First-principles data

formula  symmetry  case  functional  remark  result  measured
SbAsSe3  P21/m  -  r2SCAN + SOC  The undoped crystal's own electrons and holes change the coefficient by 10 μV/K or more up to 10¹⁹ per cm³ at 600 K and up to 10²⁰ at 900 K, and the second set's often at heavier doping and lower temperature too. Those values, of which some even have their sign reversed, hang on the gap, and on giving electrons and holes the same relaxation time. r2SCAN usually makes a gap too narrow. HSE06 gives these bands a gap of 0.54 eV  intrinsic thermopower at room temperature -134 uV/K; intrinsic thermopower at 600 K -62 uV/K; intrinsic thermopower at 900 K -46 uV/K  -
monoclinic germanium arsenide  -  -  HSE06 + SOC  -  intrinsic thermopower at 600 K with a scattering rate proportional to the density of states -569 uV/K; intrinsic thermopower at 900 K with a scattering rate proportional to the density of states -196 uV/K  -
Co3Sn2S2  R-3m  -0.5% biaxial strain in the (10-10) plane  GGA-PBEsol  -  cell volume per atom 14.9 Å^3/atom  unstrained Co3Sn2S2 (R-3m): volume = 15.54 Å³/atom (diffraction)
orthorhombic distrontium silicide  -  -  r²SCAN  -  one-dimensional rms displacement of Sr atoms at 0 K 0.049 Å; one-dimensional rms displacement of Si atoms at 0 K 0.060 Å  -
Ca2AgGa3  Cm  -  r²SCAN  -  elastic stiffness constant C11 94.6 GPa; elastic stiffness constant C12 42.4 GPa; elastic stiffness constant C13 28.4 GPa; elastic stiffness constant C22 111 GPa; elastic stiffness constant C23 37.8 GPa; elastic stiffness constant C33 98.9 GPa  -
Sr3Ni4Cu4  I-42m  Co on the Cu site, 1 in 12  r²SCAN  -  density of states within about 0.4 eV of the Fermi energy 0.474 states/eV per atom; spin polarization near the Fermi level -21.42 %; M_tot per cell 2.821 μ_B; maximum site-projected spin moment 2.058 μ_B  -
In2AlP2As  I-4m2  on the lattice of Ga2AlP2As  RS-DDH  -  calculated minimum vertical band gap 2.207 eV  -
K2Co(SeO3)2  C2/m  -  HSE  -  ion-clamped dielectric constant 3.03; refractive index (RI) 1.74; birefringence δ 0.204; electronic zero-frequency reflectivity R(0) 0.073; electronic contribution to the polarizability 15.7 Å³ per formula unit  -
SrYAgTe2S  Cmcm  holes  r2SCAN + SOC  The undoped crystal's own electrons and holes change the coefficient by 10 μV/K or more up to 10¹⁸ per cm³ at 900 K, and the second set's often at heavier doping and lower temperature too. Those values hang on the gap, and on giving electrons and holes the same relaxation time. r2SCAN usually makes a gap too narrow. HSE06 gives these bands a gap of 1.39 eV  absolute Seebeck coefficient S(T = 300 K) at doping level N = 1e+18 cm⁻³ 435 uV/K; absolute Seebeck coefficient S(T = 300 K) at doping level N = 1e+19 cm⁻³ 252 uV/K; absolute Seebeck coefficient S(T = 300 K) at doping level N = 1e+20 cm⁻³ 123 uV/K; absolute Seebeck coefficient S(T = 300 K) at doping level N = 1e+21 cm⁻³ 25 uV/K  -
CaIr2P2  P3221  -  HSE06, with r2SCAN's spin-orbit correction  -  calculated energy gap of the photodiode's absorbing layer 0.58 eV  -
TiRhGa  P63/mmc  -  r²SCAN  The state that began with all its spins parallel has lost its moments, and lies 12 meV per spin above this order in r2SCAN, which is far more than parallel spins do in the model. So its spins don't follow the model, and none of these values can be relied on  ΘCW 57 K  -
Sr2MnSnO6  Fm-3m  -  r2SCAN+U  -  m*_DOS (electrons) 0.48 m₀; effective density of states in the conduction band at room temperature 8.2e+18 cm⁻³; splitting between the lowest CB and the next like-spin CB 0.69 eV; hole effective mass 1.8 m₀; density-of-states mass md* for holes 3.6 m₀; valence band effective density of states Nv at room temperature 1.7e+20 cm⁻³  -
W2Mn3Co  R-3m  -  r²SCAN  -  R at λ = 450 nm 57 %; R at λ = 550 nm 59 %; R at λ = 633 nm 60 %; R at λ = 650 nm 60 %  -
rock-salt sodium bromide  -  on the r2SCAN+rVV10 structure  G0W0@r2SCAN, plus r2SCAN's shift by spin-orbit coupling  -  calculated minimum direct band gap 7.14 eV  band gap = 7.1 eV
YHBrI  P-3m1  -  SevenNet-0+D3(BJ) (machine-learned potential)  -  B0 29 GPa  -
InSbO3  Pna21  -  SevenNet-l3i5 (machine-learned potential)  -  Debye temperature from elastic wave velocities 237.7 K  -
(0 1 1)-oriented calcium-ferrite-type CaGa2O4 surface  -  -  r²SCAN  -  surface energy γ 1.50 J/m^2  -
LuScSe4  P4mm  1 + 1 superlattice  WC  -  density of states within about 0.4 eV of the Fermi energy 0.172 states/eV per atom  -
CsAu3Ga4  P4/mmm  -  r2SCAN+rVV10  -  B0 28 GPa  -
R-3m Bi(0001) on P-4m2 Si3Ge(110) [diamond structure (100)]  -  -  r2SCAN+rVV10 with HSE06 band edges  this method failed a lab check: a barrier's change between two metals on one substrate  n-type SBH 0.35 eV; p-type SBH 0.48 eV  -
Fr2ThF6  Immm  -  r²SCAN  -  hull distance 15 meV per atom; volumetric mass density 6.42 g/cm3; E_form (SOC) -3.802 eV atom⁻¹  -
RbTlMgF6  Imma  -  r²SCAN  -  formation energy from the elements -2.85 eV atom⁻¹  -
Sn5Te6  C2/m  -  r2SCAN+rVV10  -  worst-axis ρ0λ 34.3 ×10⁻¹⁶ Ω m²  -
Sn4H8N2S2  C2/c  -2% biaxial strain in the (001) plane  DSH  -  calculated electronic band gap 3.23 eV  -